{"compound": "PdCoAu6", "space_group": "I4/mmm", "method": "PET-OMat-S (machine-learned potential)", "remark": "without LO-TO splitting", "highest zone-center phonon frequency [cm⁻¹]": 178}
{"compound": "HfRh6Zn5", "space_group": "Cmmm", "method": "r²SCAN", "elastic constant (C11) [GPa]": 316, "elastic constant (C12) [GPa]": 111, "elastic constant (C13) [GPa]": 158, "elastic constant (C22) [GPa]": 321, "elastic constant (C23) [GPa]": 157, "elastic constant (C33) [GPa]": 276}
{"compound": "U2Al3C4", "space_group": "P63/mmc", "method": "r²SCAN", "resistivity times mean free path along worst axis [×10⁻¹⁶ Ω m²]": 301}
{"compound": "alpha″-Fe8N", "method": "r²SCAN", "rms displacement at 298 K (Fe, c) [Å]": 0.069, "rms displacement at 298 K (Fe, perpendicular to c) [Å]": 0.063, "rms displacement at 298 K (N, c) [Å]": 0.062, "rms displacement at 298 K (N, perpendicular to c) [Å]": 0.069}
{"compound": "Y3Ag2Zn2", "space_group": "C2/m", "method": "r²SCAN", "nearest neighbours (Zn–Zn) [Å]": 2.42, "nearest neighbours (Ag–Zn) [Å]": 2.79, "nearest neighbours (Y–Zn) [Å]": 2.87}
{"compound": "Pt2TiGa", "space_group": "I4/mmm", "method": "r²SCAN", "states at Fermi level with spin-orbit coupling [per eV per atom]": 0.40}
{"compound": "TiGe2O6 (110)", "space_group": "C2/c", "system": "outermost layer O, subsurface O and Ti", "method": "r²SCAN", "surface energy [J/m²]": 0.67}
{"compound": "Nb2Cr3N5", "space_group": "P-6m2", "method": "SCAN", "density of states within about 0.2 eV of the Fermi level [states/eV per atom]": 0.707}
{"compound": "Fe2Zn2OTe3", "space_group": "C222", "method": "PBEsol", "bulk modulus [GPa]": 57}
{"compound": "LiSn4Se5 (100)", "space_group": "I4/m", "system": "slab: large", "method": "RPBE", "adsorption energy of H by RPBE [eV]": 0.214}
{"compound": "Zn2In2O5", "space_group": "R3m", "method": "r2SCAN+D3(BJ)-ATM", "volume [Å³ per atom]": 12.8}
{"compound": "C9H14BrNO", "space_group": "Cc", "method": "r2SCAN+rVV10 shifted to the HSE06 gap", "onset of direct absorption at 1 per μm [eV]": 4.70, "theoretical onset above band gap [eV]": 0.06, "onset of direct absorption at 10 per μm [eV]": 4.73, "direct absorption at 589 nm [per μm]": 0.00, "efficiency of an ideal solar cell 0.5 μm thick by direct absorption [%]": 0.0}
{"compound": "VFeIr6", "space_group": "P4/mmm", "method": "r²SCAN", "net magnetic moment [μB per atom]": 0.00}
{"compound": "K2NiF4-type strontium orthotitanate", "method": "revPBE", "lattice constant a [Å]": 3.950, "lattice constant c [Å]": 12.741, "measured": "a = 3.884, c = 12.589 Å (295 K, powder XRD)"}
{"compound": "Li2HgZnF8", "space_group": "C2/m", "method": "r²SCAN", "volume [Å³ per atom]": 11.7}
{"compound": "ZnNiF4", "space_group": "C2/c", "method": "r2SCAN+U", "net magnetic moment [μB per atom]": 0.00}
{"compound": "CsAgFe2I8", "space_group": "P-3", "method": "r2SCAN+U+rVV10", "volume [Å³ per atom]": 38.9}
{"compound": "barium cobalt vanadate", "space_group": "I41/acd", "method": "r2SCAN+U", "gap slope with pressure [meV/GPa]": -20.7, "theoretical gap slope with log volume [eV]": 2.01, "theoretical least direct gap slope with log volume [eV]": 2.01, "log moment slope with log volume": 0.07, "hydrostatic bulk modulus [GPa]": 97.2}
{"compound": "Ar", "space_group": "R-3m", "system": "at 2 GPa", "method": "rVV10", "volume [Å³ per atom]": 28.2}
{"compound": "MgTiN2", "space_group": "R-3m", "system": "+1% biaxial strain in the (0001) plane", "method": "r²SCAN", "energy relative to the unstrained cell [meV/atom]": 3.263, "mean in-plane stress, positive in tension [GPa]": 5.608}
{"compound": "YBi3V4O16", "space_group": "C222", "method": "r²SCAN", "strongest Raman line [cm-1]": 886, "strongest Raman line percent of area": 31, "strongest Raman line efficiency [×10⁻⁹ per cm per sr]": 800, "total Raman efficiency [×10⁻⁹ per cm per sr]": 2600, "mean electronic permittivity": 4.99}
{"compound": "PTeCl9", "space_group": "Ima2", "method": "r2SCAN+rVV10 shifted to the HSE06 gap", "refractive index at long wavelengths": 2.03, "electronic permittivity": 4.10, "refractive index at 589 nm": 2.15, "birefringence at long wavelengths": 0.044, "birefringence at 589 nm": 0.094, "Abbe number": 9.6}
{"compound": "Na3SrB5O10", "space_group": "P-1", "method": "r²SCAN", "electronic permittivity": 2.42, "ionic permittivity": 4.89, "refractive index": 1.56, "birefringence": 0.044, "reflectance below the gap": 0.047, "electronic polarisability [Å³ per formula unit]": 17.0}
{"compound": "Sr2Ni6Sn", "space_group": "C2/m", "system": "+1% axial strain in the [100] direction", "method": "HSE03", "theoretical band gap [eV]": 0.00}
{"compound": "TiRhAs", "space_group": "F-43m", "method": "B1WC", "theoretical smallest direct gap [eV]": 2.618}
{"compound": "ZrAl2B28", "space_group": "P1", "method": "r2SCAN shifted to the HSE06 gap", "theoretical onset above band gap [eV]": 0.13, "onset of direct absorption at 10 per μm [eV]": 1.29, "direct absorption at 589 nm [per μm]": 19, "efficiency of an ideal solar cell 0.5 μm thick by direct absorption [%]": 15.3}
{"compound": "RhSeSO8", "space_group": "Cm", "system": "P = 4 GPa", "method": "r2SCAN+D3(BJ)", "reflectance at 589 nm [%]": 13.10, "refractive index at 589 nm": 2.111, "extinction coefficient at 589 nm": 0.195, "refractive index at 193 nm": 1.675, "extinction coefficient at 193 nm": 0.828}
{"compound": "NaLu(SO4)2", "space_group": "P21/m", "method": "HSE06", "theoretical band gap [eV]": 7.83}
{"compound": "Co3Ni7", "space_group": "Amm2", "method": "r²SCAN", "states at the Fermi level [per eV per atom]": 0.84}
{"compound": "ZnGaAsS (11-20)", "space_group": "R3m", "method": "r2SCAN+rVV10", "surface ionization energy [eV]": 5.54}
{"compound": "V3Rh3Pd2", "space_group": "Immm", "method": "r²SCAN", "mean Bader basin volume (V) [Å³]": 9.9, "mean Bader basin volume (Rh) [Å³]": 16.6, "mean Bader basin volume (Pd) [Å³]": 15.6}
{"compound": "Sr2Pt2Bi", "space_group": "C2/c", "method": "r2SCAN+rVV10", "states at the Fermi level [per eV per atom]": 0.48}